| formula | space group | theory | result | measured |
|---|---|---|---|---|
| Ba4AgGe3 | Pmm2 | r²SCAN | plasma frequency 1.84 eV; √⟨v_F²⟩ 3.61 ×10⁵ m/s; ρ0 × λ 59.8 ×10⁻¹⁶ Ω m²; minimum plasma energy ħω_p 0.64 eV; maximum plasma energy ħω_p 2.69 eV; resistivity scaling figure of merit ρλ for the best axis 31.4 ×10⁻¹⁶ Ω m² | - |
| Ti₂TaGe₂ | #127 | r²SCAN | plasma frequency 3.34 eV; √⟨v_F²⟩ 3.97 ×10⁵ m/s; ρ0 × λ 18.4 ×10⁻¹⁶ Ω m²; minimum plasma energy ħω_p 3.07 eV; maximum plasma energy ħω_p 3.81 eV; resistivity scaling figure of merit ρλ for the best axis 13.3 ×10⁻¹⁶ Ω m² | - |
| Ta₄RhPt₃ | #12 | r²SCAN | plasma frequency 6.26 eV; √⟨v_F²⟩ 6.52 ×10⁵ m/s; ρ0 × λ 8.86 ×10⁻¹⁶ Ω m²; minimum plasma energy ħω_p 5.80 eV; maximum plasma energy ħω_p 6.65 eV; resistivity scaling figure of merit ρλ for the best axis 7.74 ×10⁻¹⁶ Ω m² | - |
| Zr₅P₂S₄ | #166 | r²SCAN+rVV10 | plasma frequency 2.14 eV; √⟨v_F²⟩ 3.51 ×10⁵ m/s; ρ0 × λ 48.7 ×10⁻¹⁶ Ω m²; minimum plasma energy ħω_p 0.76 eV; maximum plasma energy ħω_p 2.56 eV; resistivity scaling figure of merit ρλ for the best axis 35.8 ×10⁻¹⁶ Ω m² | - |
| Ba₃MgAu₃ | #12 | r²SCAN | plasma frequency 2.46 eV; √⟨v_F²⟩ 3.39 ×10⁵ m/s; ρ0 × λ 30.2 ×10⁻¹⁶ Ω m²; minimum plasma energy ħω_p 2.24 eV; maximum plasma energy ħω_p 2.63 eV; resistivity scaling figure of merit ρλ for the best axis 26.9 ×10⁻¹⁶ Ω m² | - |
| Li₄SrYb₂P₄ | #71 | r²SCAN | plasma frequency 1.24 eV; √⟨v_F²⟩ 1.45 ×10⁵ m/s; ρ0 × λ 92.6 ×10⁻¹⁶ Ω m²; minimum plasma energy ħω_p 0.18 eV; maximum plasma energy ħω_p 1.86 eV; resistivity scaling figure of merit ρλ for the best axis 51.3 ×10⁻¹⁶ Ω m² | - |
| Rh₃Bi₂Se₂ | #12 | r²SCAN | plasma frequency 2.23 eV; √⟨v_F²⟩ 3.25 ×10⁵ m/s; ρ0 × λ 36.6 ×10⁻¹⁶ Ω m²; minimum plasma energy ħω_p 1.89 eV; maximum plasma energy ħω_p 2.76 eV; resistivity scaling figure of merit ρλ for the best axis 24.3 ×10⁻¹⁶ Ω m² | plasma energy = 3.47 eV (single crystal, in the basal plane, 295 K) |
| RhCu₃Al₄ | #123 | r²SCAN | plasma frequency 5.66 eV; √⟨v_F²⟩ 7.04 ×10⁵ m/s; ρ0 × λ 12.7 ×10⁻¹⁶ Ω m²; minimum plasma energy ħω_p 4.95 eV; maximum plasma energy ħω_p 5.98 eV; resistivity scaling figure of merit ρλ for the best axis 12.3 ×10⁻¹⁶ Ω m² | - |
| NaLi₄F₆ | #63 | r²SCAN | plasma frequency 0.98 eV; √⟨v_F²⟩ 0.80 ×10⁵ m/s; ρ0 × λ 48.5 ×10⁻¹⁶ Ω m²; minimum plasma energy ħω_p 0.32 eV; maximum plasma energy ħω_p 1.22 eV; resistivity scaling figure of merit ρλ for the best axis 32.7 ×10⁻¹⁶ Ω m² | - |
| YScAl₂ | #225 | r²SCAN | plasma frequency 3.21 eV; √⟨v_F²⟩ 5.07 ×10⁵ m/s; ρ0 × λ 26.8 ×10⁻¹⁶ Ω m² | - |
| CaLa₂BiN | #123 | r²SCAN+rVV10 | plasma frequency 4.32 eV; √⟨v_F²⟩ 5.32 ×10⁵ m/s; ρ0 × λ 14.8 ×10⁻¹⁶ Ω m²; minimum plasma energy ħω_p 4.25 eV; maximum plasma energy ħω_p 4.45 eV; resistivity scaling figure of merit ρλ for the best axis 14.1 ×10⁻¹⁶ Ω m² | - |
| Sr₃Cu₄Al₂ | #12 | r²SCAN | plasma frequency 3.51 eV; √⟨v_F²⟩ 4.88 ×10⁵ m/s; ρ0 × λ 21.9 ×10⁻¹⁶ Ω m²; minimum plasma energy ħω_p 1.80 eV; maximum plasma energy ħω_p 4.76 eV; resistivity scaling figure of merit ρλ for the best axis 13.9 ×10⁻¹⁶ Ω m² | - |
| Y2NbRuSi2 | P-4m2 | r²SCAN | plasma frequency 2.63 eV; √⟨v_F²⟩ 3.08 ×10⁵ m/s; ρ0 × λ 23.4 ×10⁻¹⁶ Ω m²; minimum plasma energy ħω_p 1.50 eV; maximum plasma energy ħω_p 3.04 eV; resistivity scaling figure of merit ρλ for the best axis 18.0 ×10⁻¹⁶ Ω m² | - |
| YCu₂Sb₂O₄S₂ | #139 | r²SCAN+rVV10 | plasma frequency 1.84 eV; √⟨v_F²⟩ 2.92 ×10⁵ m/s; ρ0 × λ 45.2 ×10⁻¹⁶ Ω m²; minimum plasma energy ħω_p 0.52 eV; maximum plasma energy ħω_p 2.22 eV; resistivity scaling figure of merit ρλ for the best axis 31.6 ×10⁻¹⁶ Ω m² | - |
| hexagonal nickel antimonide | - | r²SCAN | plasma frequency 6.46 eV; √⟨v_F²⟩ 8.15 ×10⁵ m/s; ρ0 × λ 10.1 ×10⁻¹⁶ Ω m²; minimum plasma energy ħω_p 6.26 eV; maximum plasma energy ħω_p 6.56 eV; resistivity scaling figure of merit ρλ for the best axis 9.93 ×10⁻¹⁶ Ω m² | - |
| YRuRhSi2 | I-4m2 | r²SCAN | plasma frequency 4.97 eV; √⟨v_F²⟩ 6.99 ×10⁵ m/s; ρ0 × λ 14.1 ×10⁻¹⁶ Ω m²; minimum plasma energy ħω_p 4.30 eV; maximum plasma energy ħω_p 6.09 eV; resistivity scaling figure of merit ρλ for the best axis 9.60 ×10⁻¹⁶ Ω m² | - |